1. hexagonal InSe6Ta3 (P63/mcm, no. 193): r2SCAN+rVV10 E above hull 4 meV atom⁻¹, cohesive energy per atom 5.25 eV atom⁻¹, DOS(E_F) 0.49 per eV per atom, γ_bare 11.6 mJ/(mol K²), mass per unit volume 7.56 g/cm3, ΔE_f with SOC -0.855 eV atom⁻¹
2. tetragonal BaCo4P4Sc (P4/mmm, no. 123): r2SCAN meta-GGA E above hull 22 meV atom⁻¹, cohesive energy per atom 4.76 eV atom⁻¹, DOS(E_F) 0.45 per eV per atom, γ_bare 10.5 mJ/(mol K²), mass per unit volume 5.91 g/cm3
3. rhombohedral NPdV2 (R3m, no. 160): r2SCAN meta-GGA E above hull 77 meV atom⁻¹, cohesive energy per atom 5.35 eV atom⁻¹, DOS(E_F) 0.58 per eV per atom, γ_bare 5.48 mJ/(mol K²), mass per unit volume 8.03 g/cm3
4. cubic AuPdTa6 (Pm-3, no. 200): r2SCAN meta-GGA E above hull 54 meV atom⁻¹, cohesive energy per atom 7.02 eV atom⁻¹, DOS(E_F) 1.47 per eV per atom, γ_bare 27.76 mJ/(mol K²), mass per unit volume 16.52 g/cm3, ΔE_f with SOC -0.127 eV atom⁻¹
5. monoclinic AuIr3La6 (P21/m, no. 11): r2SCAN meta-GGA E above hull 2 meV atom⁻¹, cohesive energy per atom 5.61 eV atom⁻¹, DOS(E_F) 0.61 per eV per atom, γ_bare 14.3 mJ/(mol K²), mass per unit volume 8.91 g/cm3, ΔE_f with SOC -0.754 eV atom⁻¹
6. tetragonal Bi2MnTi4 (I4/mcm, no. 140): r2SCAN meta-GGA E above hull 0.0 meV atom⁻¹, cohesive energy per atom 4.09 eV atom⁻¹, DOS(E_F) 0.38 per eV per atom, γ_bare 6.30 mJ/(mol K²), mass per unit volume 7.87 g/cm3, ΔE_f with SOC -0.271 eV atom⁻¹; vs measured: Sommerfeld coefficient 56.98 mJ/(mol K²) (above the magnetic order at 1.9 K, from 10 to 18 K, from the heat capacity, on a single crystal)
7. La4Co3Al16 (P4/mmm): r2SCAN meta-GGA E above hull 98 meV atom⁻¹, cohesive energy per atom 4.19 eV atom⁻¹, DOS(E_F) 0.22 per eV per atom, γ_bare 12.0 mJ/(mol K²), mass per unit volume 4.44 g/cm3
8. hexagonal ErPdSn (P-62m, no. 189): r2SCAN meta-GGA (remark: 4f levels left out) E above hull 0.0 meV atom⁻¹, DOS(E_F) 0.33 per eV per atom, γ_bare 2.31 mJ/(mol K²), mass per unit volume 10.25 g/cm3, ΔE_f with SOC -0.981 eV atom⁻¹
9. rhombohedral B2Ca3Co7 (R-3m, no. 166): r2SCAN meta-GGA E above hull 150 meV atom⁻¹, cohesive energy per atom 4.32 eV atom⁻¹, DOS(E_F) 0.63 per eV per atom, γ_bare 17.9 mJ/(mol K²), mass per unit volume 5.65 g/cm3
10. monoclinic RhS8Ti4 (C2/m, no. 12): r2SCAN meta-GGA E above hull 0.0 meV atom⁻¹, cohesive energy per atom 5.11 eV atom⁻¹, DOS(E_F) 0.46 per eV per atom, γ_bare 14.2 mJ/(mol K²), mass per unit volume 3.96 g/cm3
11. Mg4Ru (I4/m): r2SCAN meta-GGA E above hull 51 meV atom⁻¹, cohesive energy per atom 2.65 eV atom⁻¹, DOS(E_F) 0.43 per eV per atom, γ_bare 5.00 mJ/(mol K²), mass per unit volume 3.53 g/cm3
12. LaRuSbO (P4/nmm): r2SCAN meta-GGA E above hull 21 meV atom⁻¹, cohesive energy per atom 5.79 eV atom⁻¹, DOS(E_F) 0.29 per eV per atom, γ_bare 2.72 mJ/(mol K²), mass per unit volume 7.76 g/cm3, ΔE_f with SOC -1.889 eV atom⁻¹
13. orthorhombic Mg2MnN4V (Pmn21, no. 31): r2SCAN meta-GGA E above hull 93 meV atom⁻¹, cohesive energy per atom 4.75 eV atom⁻¹, DOS(E_F) 0.17 per eV per atom, γ_bare 3.20 mJ/(mol K²), mass per unit volume 3.72 g/cm3
14. orthorhombic RhTbZn (Pnma, no. 62): r2SCAN meta-GGA E above hull 0.0 meV atom⁻¹, DOS(E_F) 0.44 per eV per atom, γ_bare 3.12 mJ/(mol K²), mass per unit volume 9.72 g/cm3
15. orthorhombic CaGe2Ru2 (Fddd, no. 70): r2SCAN meta-GGA E above hull 37 meV atom⁻¹, cohesive energy per atom 5.01 eV atom⁻¹, DOS(E_F) 0.20 per eV per atom, γ_bare 2.40 mJ/(mol K²), mass per unit volume 6.61 g/cm3
16. tetragonal In8La2Pd (P4/mmm, no. 123): r2SCAN meta-GGA E above hull 0.0 meV atom⁻¹, cohesive energy per atom 3.41 eV atom⁻¹, DOS(E_F) 0.43 per eV per atom, γ_bare 11.2 mJ/(mol K²), mass per unit volume 7.70 g/cm3
17. orthorhombic Ba2GeTe5Y (Cmc21, no. 36): r2SCAN+rVV10 E above hull 28 meV atom⁻¹, cohesive energy per atom 4.26 eV atom⁻¹, DOS(E_F) 0.07 per eV per atom, γ_bare 1.35 mJ/(mol K²), mass per unit volume 5.55 g/cm3, ΔE_f with SOC -1.433 eV atom⁻¹
18. tetragonal GaNb4Ni (P4/mcc, no. 124): r2SCAN meta-GGA E above hull 28 meV atom⁻¹, cohesive energy per atom 5.78 eV atom⁻¹, DOS(E_F) 0.76 per eV per atom, γ_bare 10.74 mJ/(mol K²), mass per unit volume 8.46 g/cm3
19. EuCu(CO3)2 (C2/c): r2SCAN meta-GGA E above hull 0.0 meV atom⁻¹, cohesive energy per atom 5.66 eV atom⁻¹, DOS(E_F) 0.76 per eV per atom, γ_bare 17.9 mJ/(mol K²), mass per unit volume 4.95 g/cm3
20. tetragonal Pt5Rh4Zn (P4/mmm, no. 123): r2SCAN meta-GGA E above hull 32 meV atom⁻¹, cohesive energy per atom 5.29 eV atom⁻¹, DOS(E_F) 1.25 per eV per atom, γ_bare 29.5 mJ/(mol K²), mass per unit volume 16.66 g/cm3, ΔE_f with SOC -0.131 eV atom⁻¹
21. orthorhombic Ag5Ca6Rh (Cmmm, no. 65): r2SCAN meta-GGA E above hull 32 meV atom⁻¹, cohesive energy per atom 2.98 eV atom⁻¹, DOS(E_F) 0.58 per eV per atom, γ_bare 16.6 mJ/(mol K²), mass per unit volume 5.10 g/cm3
22. tetragonal Nb2RhZr2 (I4/mmm, no. 139): r2SCAN meta-GGA E above hull 0.0 meV atom⁻¹, cohesive energy per atom 6.30 eV atom⁻¹, DOS(E_F) 0.97 per eV per atom, γ_bare 11.45 mJ/(mol K²), mass per unit volume 8.38 g/cm3
23. ScMg4Hf (P4/mmm): r2SCAN meta-GGA E above hull 50 meV atom⁻¹, cohesive energy per atom 2.85 eV atom⁻¹, DOS(E_F) 0.55 per eV per atom, γ_bare 7.80 mJ/(mol K²), mass per unit volume 3.98 g/cm3, ΔE_f with SOC 0.027 eV atom⁻¹
24. tetragonal CrDyO4 (I41/amd, no. 141): r2SCAN meta-GGA E above hull 0.0 meV atom⁻¹, DOS(E_F) 0.28 per eV per atom, γ_bare 3.96 mJ/(mol K²), mass per unit volume 5.89 g/cm3, total magnetic moment without the 4f contribution 1 μB per formula unit
25. orthorhombic CaCuIn4 (Cmcm, no. 63): r2SCAN meta-GGA E above hull 17 meV atom⁻¹, cohesive energy per atom 2.91 eV atom⁻¹, DOS(E_F) 0.28 per eV per atom, γ_bare 4.02 mJ/(mol K²), mass per unit volume 6.74 g/cm3
26. tetragonal Ag3AuSc4 (P4/mmm, no. 123): r2SCAN meta-GGA E above hull 26 meV atom⁻¹, cohesive energy per atom 3.94 eV atom⁻¹, DOS(E_F) 0.66 per eV per atom, γ_bare 12.48 mJ/(mol K²), mass per unit volume 7.35 g/cm3, ΔE_f with SOC -0.430 eV atom⁻¹
27. tetragonal MgSbY (I4/mmm, no. 139): r2SCAN+rVV10 E above hull 62 meV atom⁻¹, cohesive energy per atom 3.86 eV atom⁻¹, DOS(E_F) 0.34 per eV per atom, γ_bare 2.43 mJ/(mol K²), mass per unit volume 5.25 g/cm3, ΔE_f with SOC -0.874 eV atom⁻¹
28. monoclinic As4ThUY2 (P2/m, no. 10): r2SCAN+rVV10 E above hull 3 meV atom⁻¹, cohesive energy per atom 5.77 eV atom⁻¹, DOS(E_F) 0.30 per eV per atom, γ_bare 5.76 mJ/(mol K²), mass per unit volume 7.77 g/cm3, ΔE_f with SOC -1.605 eV atom⁻¹
29. AuSb2 (Pnnm): r2SCAN+rVV10 E above hull 25 meV atom⁻¹, cohesive energy per atom 3.16 eV atom⁻¹, DOS(E_F) 0.44 per eV per atom, γ_bare 3.09 mJ/(mol K²), mass per unit volume 9.33 g/cm3, ΔE_f with SOC -0.044 eV atom⁻¹; vs measured: AuSb2 (Pa-3): formation enthalpy -4.65 kcal/mol, or -0.0672 eV/atom (298 K); AuSb2 (pyrite type, Pa-3): density 9.89 g/cm³ (X-ray density)
30. tetragonal FeGaPtRh (I-4m2, no. 119): r2SCAN meta-GGA E above hull 9 meV atom⁻¹, cohesive energy per atom 5.18 eV atom⁻¹, DOS(E_F) 0.23 per eV per atom, γ_bare 2.16 mJ/(mol K²), mass per unit volume 12.69 g/cm3, ΔE_f with SOC -0.516 eV atom⁻¹
31. orthorhombic TiYZr (Pmmn, no. 59): r2SCAN meta-GGA E above hull 137 meV atom⁻¹, cohesive energy per atom 4.69 eV atom⁻¹, DOS(E_F) 0.34 per eV per atom, γ_bare 2.40 mJ/(mol K²), mass per unit volume 5.23 g/cm3
32. ZrTa2Nb2 (R-3m): r2SCAN meta-GGA E above hull 108 meV atom⁻¹, cohesive energy per atom 6.79 eV atom⁻¹, DOS(E_F) 1.48 per eV per atom, γ_bare 17.40 mJ/(mol K²), mass per unit volume 11.25 g/cm3, ΔE_f with SOC 0.102 eV atom⁻¹